First-principles data

1. Ba3ZrTi2O9 (Amm2), at 3 GPa: r2SCAN meta-GGA unit cell dimension a 4.066 Å, b lattice parameter 5.709 Å, lattice constant c 17.12 Å, volumetric mass density 6.207 g/cc, ⟨d_NN⟩ 2.148 Å, distance from zirconium to the closest atom in its first coordination shell 2.033 Å
2. Ba2NiCuAs2 (P-6m2): DFT (PBEsol) C33 101.2 GPa, C44 33.79 GPa, direction-averaged ω_p 3.041 eV, unscreened plasma energy in the basal plane 3.715 eV, (ρλ)_avg over directions 27.14 10⁻¹⁶ Ω m², basal-plane ρλ 18.48 10⁻¹⁶ Ω m²
3. alpha-LiSiON: r2SCAN meta-GGA second-order elastic constant C44 75.8 GPa, second-order elastic constant C55 115 GPa, second-order elastic constant C66 73.3 GPa
4. EuAuIn2 (Cmcm), (001) surface, ending in In over EuAu: r2SCAN meta-GGA mean in-plane tensile surface stress 1.1 N/m
5. AgRh4Ti5 (P4/mmm): PET-OMat-S (machine-learned potential) G_Hill 49.04 GPa, VRH-averaged elastic modulus E 133.1 GPa, C11 230.6 GPa, C12 106.4 GPa, C13 132.2 GPa, C33 199.0 GPa
6. MgTa2(P2O7)3 (P2_1/c): r2SCAN meta-GGA E above hull 0.0 meV atom⁻¹, cohesive energy E_c 5.87 eV per atom, volumetric mass density 3.76 g/cc, formation enthalpy with spin-orbit coupling -2.616 eV per atom
7. BiAsSe3 (P2_1/m), free carriers (electrons): r²SCAN + spin-orbit coupling (remark: The undoped crystal's own electrons and holes change the coefficient by 10 μV/K or more up to 10¹⁸ per cm³ at 300 K, up to 10¹⁹ at 600 K and up to 10²⁰ at 900 K, and the second set's often at heavier doping and lower temperature too. Those values, of which some even have their sign reversed, hang on the gap, and on giving electrons and holes the same relaxation time. r2SCAN usually makes a gap too narrow. HSE06 gives these bands a gap of 0.30 eV) thermopower at 900 K for a doping level of 1e+20 cm⁻³ -169 uV/K, thermopower at 900 K for a doping level of 1e+21 cm⁻³ -74 uV/K
8. La11Fe4Ge6 (C2/m): r2SCAN meta-GGA Ge 4s electron count per atom (filled states) 1.4, mean energy of the filled germanium 4s states measured from the Fermi level -7.90 eV, Ge 4p electron count per atom (filled states) 3.1, mean energy of the filled germanium 4p states measured from the Fermi level -1.65 eV
9. Sr3Sm2UN6 (C2/m): HSE06 hybrid DFT (remark: 4f levels left out) calculated min. direct gap 2.22 eV, calculated energy gap including spin-orbit interaction 1.93 eV, calculated E_g^dir (with SOC) 1.99 eV
10. ZrRuCoAl (F-43m): HISS volume 14 Å3/atom
11. BeZnCd2Se4 (P-42m): r2SCAN meta-GGA directionally averaged hole effective mass (harmonic mean) 0.330 m0, highest zone-center phonon frequency of the computed cell 421.3 cm⁻¹
12. Co2Pt3Cu (P4/mmm): r2SCAN meta-GGA ε″ (interband, 3 eV) 14, ε″ (interband, 5 eV) 5.5
13. Sr2TiPd3As4 (P-4m2): r2SCAN meta-GGA As 4p electron count per atom (filled states) 3.9, mean energy of the filled arsenic 4p states measured from the Fermi level -3.64 eV
14. MgCd2Be2Te5 (I-4m2): DFT (PBEsol) (remark: without LO-TO splitting) highest Γ-point phonon frequency 460 cm⁻¹
15. Mg14MnCu (P-6m2): r2SCAN meta-GGA Mn 3d electron count per atom (filled states) 5.6, mean energy of the filled manganese 3d states measured from the Fermi level -3.53 eV, Cu 3d electron count per atom (filled states) 9.9, mean energy of the filled copper 3d states measured from the Fermi level -2.81 eV
16. Bi3ScSe6 (P2_1/m): HSE06 hybrid DFT high-frequency relative permittivity 12.8, refractive index n 3.58, optical anisotropy Δn 0.273, normal-incidence reflectance below the band gap 0.317, electronic polarisability 52.1 Å³ per formula unit
17. hafnium oxide (Pca2_1), H–Ta complex (H_i–Ta_Hf): HSE06 hybrid DFT total magnetic moment in charge state +2 0 μB, total magnetic moment in charge state 0 0 μB, total magnetic moment in charge state -1 1 μB, total magnetic moment in charge state -2 0 μB, total magnetic moment in charge state -3 1 μB
18. VFe14Co (Cmmm): r2SCAN meta-GGA magnitude of C_Q(Co) 16.7 MHz, highest zero-field quadrupole resonance frequency of the Co nuclei 3.54 MHz
19. TmZnSn2 (P4/nmm): r2SCAN meta-GGA volume 23 Å3/atom
20. MnV3Se8 (P6_3mc): r2SCAN meta-GGA volumetric mass density 5.43 g/cc
21. Cu3Te2 (P4mm): r2SCAN meta-GGA wavelength at the reflectance minimum 690 nm, R_min at the reflectivity dip 12 %
22. C4H10Cl2N10Zn (C2/c), +3.6% biaxial strain in (001), no Poisson relaxation: rVV10 (remark: doubtful) directionally averaged hole effective mass (harmonic mean) 8.809 m0
23. In6PBi2Sb3 (Cm), +2% uniaxial strain along [001]: rev-vdW-DF2 density of electronic states g(E) within roughly 0.4 eV on either side of the Fermi level 0.112 states/eV per atom
24. MnV(P2O7)2 (P1): r²SCAN+U and HSE06 (remark: signs depend on the cell's orientation) e21 component of the piezoelectric stress tensor -0.08 C/m2, e22 component of the piezoelectric stress tensor -0.14 C/m2, e23 component of the piezoelectric stress tensor 0.00 C/m2, e24 component of the piezoelectric stress tensor -0.22 C/m2, e25 component of the piezoelectric stress tensor 0.01 C/m2, e26 component of the piezoelectric stress tensor 0.06 C/m2
25. Sr2Pd3GaSi4 (P-4m2): r2SCAN meta-GGA minimum Pd–Si interatomic distance 2.46 Å, minimum Ga–Si interatomic distance 2.56 Å, minimum Sr–Si interatomic distance 3.23 Å
26. ZnMnRuO6 (P4_2nm): r²SCAN+U energy separation to the next valence band of the same spin 0.00 eV
27. LaNiRhP2 (P4/nmm): r2SCAN meta-GGA formation energy -1.1 eV per atom
28. GdHfN2 (R-3m): r2SCAN meta-GGA Gd 5d electron count per atom (filled states) 1.7, mean energy of the filled gadolinium 5d states measured from the Fermi level -3.75 eV, Gd 4f electron count per atom (filled states) 7.1, mean energy of the filled gadolinium 4f states measured from the Fermi level -4.96 eV, Hf 5d electron count per atom (filled states) 2.1, mean energy of the filled hafnium 5d states measured from the Fermi level -4.46 eV
29. HfB2O5 (P21/c): BEEF-vdW bulk modulus K 218 GPa [lab value: bulk modulus = 223 GPa (single crystal, synchrotron single-crystal X-ray diffraction in a diamond anvil cell)]
30. alpha-lithium aluminate, neutral O vacancy defect (Vac_O), O-rich growth conditions: HSE06 hybrid DFT E_form 7.0 eV
31. Sr3BiO3Cl3 (Pnma): r²SCAN shifted to the HSE06 gap long-wavelength refractive index 1.82, high-frequency relative permittivity 3.33, n at 589 nm 1.86, long-wavelength birefringence 0.020, birefringence Δn at 589 nm 0.023, reciprocal dispersive power 34
32. CrVSe3 (R-3): r²SCAN + spin-orbit coupling magnetic polarization J (spin only) 0.58 T